First-principles data

GdV6Sn4 in R-3m, No. 166 by DFT (r2SCAN) -> enthalpy of formation -0.25 eV per atom
PbGe2O6 in P312, No. 149 by DFT (r2SCAN) -> density ρ 7.90 g cm⁻³, ΔE vs. competing phases 274 meV atom⁻¹, atomisation energy per atom 4.34 eV per atom
Al3P2N in Cmc21 by DFT (PBEsol) -> static dielectric constant ε_0 11.8
potassium arsenide in P63/mmc, No. 194 by HSE06@PBE -> calculated electronic band gap 0.76 eV
YPtGa3 in I-4m2, No. 119 by DFT (PBEsol) -> DOS within ~0.4 eV of E_F 0.388 states/eV per atom
iron(II) sulfide in I-4m2, No. 119, double counting: following, kelvin: 600 by PBEsol+DMFT at 600 K -> share of the density of states projected onto magnetic ions at the poorer edge of that gap 88 %
Y3Sc2Si3 in P63/mcm, No. 193 by DFT (r2SCAN) -> cell volume per atom 22.5 Å^3/atom
Sc3PbB in Pm-3m, No. 221 by DFT (r2SCAN) -> shear modulus G 72.2 GPa, E 168 GPa
Dy4O4(BO3)Cl in P21/c by r2SCAN+rVV10 -> cell volume per atom 13.8 Å^3/atom
ordered Mg0.5Zn0.5Se in P3m1, No. 156, under biaxial strain of -1.5% in the (0001) plane, other dimensions fixed by HSE06@PBE -> calculated min. direct gap 2.770 eV
LiInGeTe4 in I-4, No. 82 by r2SCAN+rVV10 -> enthalpy of formation -0.44 eV per atom
Ba2LaAlO5 in Fmmm, No. 69 by DFT (r2SCAN) -> density ρ 6.07 g cm⁻³, atomisation energy per atom 6.11 eV per atom
CaTiVO5 in Pmn21 by DFT (r2SCAN) -> density ρ 3.60 g cm⁻³, ΔE vs. competing phases 3 meV atom⁻¹, atomisation energy per atom 6.36 eV per atom
wurtzite zinc sulfide in P63mc, No. 186 by PET-OMAD-S (machine-learned potential) -> VRH shear modulus G 35.03 GPa, polycrystalline Young's modulus (Hill) 91.01 GPa, elastic stiffness c11 125.5 GPa, elastic stiffness c12 56.34 GPa, elastic stiffness c13 42.44 GPa, elastic stiffness c33 145.3 GPa; vs measured: shear modulus 33.3 GPa (single crystal), Young's modulus 87.3 GPa (single crystal), C11 131.2 GPa, C12 66.3 GPa, C13 46 GPa (single crystal, ultrasonic), C33 140 GPa (single crystal, ultrasonic)
Mg3InC in Pm-3m, No. 221 by DFT (PBEsol) -> frequency of the lowest Γ-point optical mode (negative values denote imaginary frequencies) 131.4 cm^-1, e-ph coupling constant 0.321, mean free path l_e of conduction electrons at 300 K 13.34 nm
antifluorite potassium telluride, at 4.5 gigapascals by revTPSS -> cell volume per atom 37.6 Å^3/atom; vs measured: K2Te (Fm-3m) at ambient pressure: volume 45.15 Å³/atom (diffraction)
HgNi3O6 in C2/m, No. 12 by DFT (r2SCAN) -> enthalpy of formation -0.88 eV per atom
germanium carbide in R-3m, No. 166, +2% strain applied along the [1-100] axis by DFT (PBEsol) -> c 16.37 Å, density ρ 5.613 g cm⁻³, ⟨d_NN⟩ 1.783 Å, shortest Ge–neighbor distance in the first coordination shell 2.008 Å, first-shell Ge bond distance (max.) 2.025 Å, mean ε_trans -0.259 %
Be3As2O6 in I-43m, No. 217 by DFT (r2SCAN) -> density ρ 3.78 g cm⁻³, ΔE vs. competing phases 86 meV atom⁻¹, atomisation energy per atom 5.22 eV per atom
K2PtP2 in Cmcm, No. 63 by r2SCAN+rVV10 -> cell volume per atom 25.7 Å^3/atom
V2Be3B in P63/mmc, No. 194 by DFT (r2SCAN) -> cell volume per atom 8.9 Å^3/atom
TiRuAl in I4mm, No. 107 by DFT (r2SCAN) -> isotropic aggregate V_P 6.690 km s⁻¹, polycrystalline shear wave velocity 3.737 km s⁻¹, θ_D from the mean sound velocity 505.8 K
CsNaBe2O3 in Cm, No. 8 by r2SCAN+rVV10 -> net spin moment 0.00 μB per atom
ScCoSn in Cm, No. 8 by DFT (r2SCAN) -> density ρ 6.42 g cm⁻³, ΔE vs. competing phases 217 meV atom⁻¹, atomisation energy per atom 4.26 eV per atom, DOS at the Fermi level 0.52 per eV per atom
Cd4P6ICl in C2, No. 5, +0.8% biaxial strain parallel to (010) by GLLB-SC -> calculated electronic band gap 1.97 eV
U2PtC2 in I4/mmm, No. 139 by r2SCAN+rVV10 -> enthalpy of formation -0.47 eV per atom
hexagonal La2O2S in P-3m1, at 8 GPa by DFT (PBE) -> cell volume per atom 18.8 Å^3/atom; vs measured: La2O2S (P-3m1) at ambient pressure: volume 19.70 Å³/atom (diffraction)
rock-salt NaBr in Fm-3m by DFT (PBEsol) -> m_e* 0.31 m0
B1 titanium carbide by DFT (PBEsol) (remark: without LO-TO splitting) -> maximum zone-center phonon frequency (no LO-TO splitting) 541 cm^-1
LiRh2Bi6 in R-3, No. 148 by r2SCAN+D4 -> ΔE vs. competing phases 49 meV atom⁻¹, DOS at the Fermi level 0.34 per eV per atom
Rh/Rh(100) (T = 670 K, F = 1.2 ML/s) by PBE barriers and bonds in kinetic Monte Carlo -> decimal logarithm of the island density per square centimetre 12.46, uncoated seed fraction at a nominal thickness of 1 ML 8.47 %
NiCuRu in P3m1, No. 156 by RPBE -> DOS within ~0.2 eV of E_F 1.140 states/eV per atom, ⟨v_F⟩ 3.082 10⁵ m/s